{"formula": "AuGaSn", "sg": "P-1", "xc": "r2SCAN", "E_f [eV atom⁻¹]": -0.10}
{"formula": "VTe2", "sg": "R-3m", "xc": "HSE06", "calculated E_gap [eV]": 0.05}
{"formula": "rock-salt TiC", "sg": "Fm-3m", "xc": "r2SCAN + SOC", "remark": "The undoped crystal's own electrons and holes change the coefficient by 10 μV/K or more up to 10²¹ per cm³ at 300 K, up to 10²¹ at 600 K and up to 10²¹ at 900 K, and the second set's often at heavier doping and lower temperature too. Those values, of which some even have their sign reversed, hang on the overlap, and on giving electrons and holes the same relaxation time. r2SCAN can close a real gap. HSE06 gives these bands no gap", "Seebeck coefficient α at 300 K without doping [uV/K]": -5, "Seebeck coefficient α at 600 K without doping [uV/K]": -10, "Seebeck coefficient α at 900 K without doping [uV/K]": -12}
{"formula": "B11 TiAu", "sg": "P4/nmm", "experiment": "TiAu (Pm-3m): volume 17.23 Å³/atom (diffraction)", "xc": "r2SCAN", "V/N [A^3/atom]": 16.8}
{"formula": "Cd3Co3Fe2O12", "sg": "Ia-3d", "xc": "r2SCAN+U", "V/N [A^3/atom]": 11.5}
{"formula": "ScTaCo2Bi2", "sg": "Pmn21", "xc": "r2SCAN", "V/N [A^3/atom]": 18.9}
{"formula": "BaMg2Sn4", "sg": "Immm", "xc": "r2SCAN", "Mg quadrupolar coupling magnitude [MHz]": 3.63, "highest-frequency Mg NQR line [MHz]": 1.06}
{"formula": "Sr2La2MgMnO8", "sg": "C2/m", "xc": "r2SCAN+U", "5d orbital population per La atom (occupied states)": 1.2, "mean energy of the filled lanthanum 5d states measured from the valence band edge [eV]": -2.18, "4f orbital population per La atom (occupied states)": 0.2, "mean energy of the filled lanthanum 4f states measured from the valence band edge [eV]": -1.39, "3d orbital population per Mn atom (occupied states)": 4.8, "mean energy of the filled manganese 3d states measured from the valence band edge [eV]": -4.16}